DFT results

Mg₇CoV₈O₁₆ in P-1 by hybrid DFT (HSE06) → volume per atom 9.6 Å^3/atom
Gd6RhCl10 in P-1 by r2SCAN+rVV10 → volume per atom 27.9 Å^3/atom
Rb₂KAs₂ in C2/c by r2SCAN+rVV10 → volume per atom 36.3 Å^3/atom
Y₄AuZn in P4/mmm by SCAN+rVV10 → volume per atom 26.4 Å^3/atom
Ta₂GeB in P6₃/mmc by DFT (LDA) → volume per atom 14.1 Å^3/atom
Bi₂CoTiO₆ in Pm by r2SCAN+U → volume per atom 13.9 Å^3/atom
cobalt diphosphide in P2₁/c by r2SCAN+rVV10 → volume per atom 12.8 Å^3/atom
Xe in Im-3m by rVV10 → volume per atom 55.2 Å^3/atom
Sc₂NbN₃ in Pnma by DFT (r2SCAN) → volume per atom 11.0 Å^3/atom
InSnBi₂ in Fm-3m by r2SCAN+rVV10 → volume per atom 28.7 Å^3/atom
NiPdAs4 in P21/c by DFT (r2SCAN) → volume per atom 17.1 Å^3/atom
Mg2Au in Pnma by DFT (r2SCAN) → volume per atom 19.0 Å^3/atom [observed: volume = 19.01 Å³/atom (diffraction)]
Ga₃AlBP₅ in R3m by DFT (r2SCAN) → volume per atom 18.6 Å^3/atom
KBOF₂ in P2₁/c by DFT (r2SCAN) → volume per atom 13.2 Å^3/atom [observed: volume = 13.36 Å³/atom (296 K, diffraction)]
ZrTiCo2Cu2In2 in P-4m2, -1.6% biaxial strain in the (110) plane by DFT (r2SCAN) → volume per atom 14.8 Å^3/atom
stishovite (silicon(IV) oxide) by LDA+U → volume per atom 7.7 Å^3/atom [observed: volume = 7.75 Å³/atom (diffraction)]
strontium digermanide in R-3m by DFT (PBEsol) → volume per atom 25.4 Å^3/atom [observed: SrGe2 (P-3m1): volume = 25.11 Å³/atom (diffraction)]
chromium(III) nitride in P6₃/mmc by DFT (r2SCAN) → volume per atom 8.8 Å^3/atom [observed: CrN (Fm-3m): volume = 8.92 Å³/atom (diffraction)]
CoMn₂Se₄ in C2/m by DFT (r2SCAN) → volume per atom 18.9 Å^3/atom
CsTeSe₃ in P2₁/c by PET-OMAD-S (machine-learned potential) → volume per atom 32.2 Å^3/atom
CaLaMgSbO6 in P21 by DFT (r2SCAN) → volume per atom 12.3 Å^3/atom
Pb5HgSe3Te3 in P3m1 by DFT (r2SCAN) → volume per atom 30.9 Å^3/atom
GdC2 in I4/mmm by DFT (r2SCAN) → volume per atom 14.6 Å^3/atom
ScRuGa in P-62m by DFT (r2SCAN) → volume per atom 16.2 Å^3/atom
MgZnO2 in P3m1 by rigid-ion Morse (force field) → volume per atom 11.8 Å^3/atom
KZr2Se4 in Pnma by r2SCAN+rVV10 → volume per atom 24.9 Å^3/atom
Hf₂AlB₆ in P6/mmm by TM → volume per atom 9.3 Å^3/atom
SrGd2NiO5 in Immm by PET-OMat-S (machine-learned potential) → volume per atom 14.0 Å^3/atom
Mg2ZnSnF8 in Cmmm by DFT (r2SCAN) → volume per atom 12.9 Å^3/atom
Zr₆CN₄O in C2, +3% equibiaxial strain in (001) by DFT (r2SCAN) → volume per atom 12.7 Å^3/atom
Rh₃Ni₂ in R-3m by DFT (r2SCAN) → volume per atom 12.7 Å^3/atom
NbRu3 in I4/mmm, -3.6% uniaxial strain along [001] by optB88-vdW → volume per atom 14.7 Å^3/atom